Computed values

Task: estimate the r2SCAN result for Ba3SrGa (P42/mnm).
Answer: E above hull 37 meV atom⁻¹, atomization energy per atom 2.33 eV per atom and density 3.73 g/cm^3

Q: What does r2SCAN+U give for CaLaCuFeO6 (Pc)?
A: The 5d-projected electron count per La site in the occupied bands is 1.2, the band center ε_5d − E$_{F}$ of occupied La states is -2.98 eV, the 4f-projected electron count per La site in the occupied bands is 0.2, the band center ε_4f − E$_{F}$ of occupied La states is -1.99 eV, the 3d-projected electron count per Cu site in the occupied bands is 9.0 and the band center ε_3d − E$_{F}$ of occupied Cu states is -4.16 eV.

Q: What does CHGNet 0.3.0+D3(BJ) (machine-learned potential) give for AgGaP2Se6 (P-31c) (+1% biaxial strain in the (0001) plane) (remark: doubtful: it relaxed to a cell whose proportions differ from the given one's by over 8%)?
A: The cell volume per atom is 22 A^3/atom.
Experiment gives unstrained AgGaP2Se6 (P-31c) a volume of 23.44 Å³/atom (diffraction).

Task: estimate the HSE06 result for triclinic C$_{6}$H$_{5}$N$_{3}$O$_{4}$ (No. 2).
Answer: calculated VBM–CBM gap 3.2 eV

Q: What does HSE06 give for monoclinic MgCo$_{2}$AsP (No. 8) (remark: doubtful: it includes the strain energy of another functional's geometry)?
A: The energy relative to the I4mm ordering is -8.621 meV atom⁻¹.

Q: What does r2SCAN give for monoclinic BIT (No. 12)?
A: The electron effective mass m$_{e}$* along the b direction is 0.45 m₀ and the effective mass of electrons along the crystallographic a axis is 0.48 m₀.

Q: What does vdW-DF-C09 give for the (110) surface of cubic SrCaSi (No. 216) (7.8 Å thick layer) (remark: doubtful)?
A: The work function is 2.4 eV.

Task: estimate the r2SCAN+rVV10 result for orthorhombic CsMgScTe$_{3}$ (No. 63).
Answer: formation enthalpy -1.3 eV per atom